Within HSE06, beta-Zn2P2O7 [C2/m] is found to have an average volume per atom of 11 Å³/atom. When Zn2P2O7 (C2/c) is measured, the volume is 10.96 Å³/atom (diffraction).